| formula | space group | system | method | calculated band gap [eV] | expt. |
|---|---|---|---|---|---|
| ferroelectric LiTaO3 | R3c | +1.5% biaxial strain in the (0001) plane | HSE06 hybrid DFT | 5.27 | unstrained LiTaO3 (R3c): band gap = 4.6 eV |
| LiY2MnS5 | Cmc21 | - | HSE06 hybrid DFT | 1.21 | - |
| SrLa2TiO6 | #12 | - | B3PW91 | 4.94 | - |
| Ti2W3S4Se6 | #156 | - | HSE03 | 0.00 | - |
| Mg3Al2Se6 | #146 | - | HSE06 hybrid DFT | 3.16 | - |
| α-copper indium diselenide | - | - | r2SCAN0 | 1.77 | band gap = 1.04 eV (chalcopyrite) |
| Sc3PS2 | #164 | - | r2SCAN meta-GGA | 0.00 | - |
| Ta2SeS2 | #11 | - | HSE06 hybrid DFT | 0.00 | - |
| GaAlB2N4 | #160 | - | DFT (PBEsol) | 2.57 | - |
| CsPbBiCl6 | #149 | - | HISS | 4.84 | - |
| Rb2Zn2O3 | #12 | - | vdW-DF3-opt2 | 1.43 | - |
| Ba2LaAg5Se6 | #12 | - | HSE06 hybrid DFT | 1.96 | - |
| In2SnS5 | P1 | on the lattice of In2SnSe5 | DFT (PBEsol) | 1.35 | - |
| CsKMoOF5 | #44 | +2% (010) biaxial strain | HSEsol | 3.27 | - |
| Rb3Sb2Br9 | #164 | lattice parameters and atomic positions from r2SCAN+rVV10 | evGW0 | 3.29 | optical gap = 2.48 eV |
| Zn6GaAlSb4Te5 | #4 | - | G0W0 with spin-orbit coupling | 1.69 | - |
| Ca2Mg3CdNiS7 | R3m | - | HSE06 hybrid DFT | 2.64 | - |
| Zn3HfPN5 | Cm | - | r2SCAN+rVV10 | 1.97 | - |
| LiHg2InSe2S2 | #81 | +2% (001) biaxial strain | HSE03 | 1.28 | - |
| thorium(IV) nitride | #166 | - | HSE06+D3 | 2.30 | band gap = 1.7 eV |
| HgSiSe | #156 | under 2 GPa | HSE06 hybrid DFT | 0.00 | - |
| CuMg14CoO16 | #47 | - | HSE06 hybrid DFT | 2.98 | - |
| CuIn2AsSe2 | I-4m2 | -3% biaxial strain in the (001) plane | B1WC | 0.43 | - |
| CuIn5S8 | #216 | - | HSE06 hybrid DFT | 1.09 | CuIn5S8 (alloy, Fd-3m): band gap = 1.35 eV (0 K, intrinsic resistivity and Hall effect) |
| Rb3Sr2NpS6 | C2/m | - | HSE06 hybrid DFT | 1.98 | - |
| C18H26CuN4O8S2 | #2 | - | HSE06 hybrid DFT | 3.03 | - |
| Cu2Sc2SO3 | #8 | - | GW (G0W0@HSE06) | 2.74 | - |
| MoNiSi | #62 | (100) facet, 8.9-Å-thick slab | DFT-LDA | 0.00 | - |
| MgPb3S2Se2 | #160 | (11-20) facet, 8.2-Å-thick slab | r2SCAN meta-GGA | 1.88 | - |
| Au3Cu | #221 | -4.5% strain applied along the [111] axis | HSE06 hybrid DFT | 0.00 | unstrained Au3Cu (ordered L1_2, Pm-3m): band gap = 0 eV (metallic, no gap) |
| Li2ZnGaAlS5 | #21 | - | r2SCAN+rVV10 | 3.37 | - |
| Bi2In2Te5S | #6 | - | SCAN+rVV10 | 0.28 | - |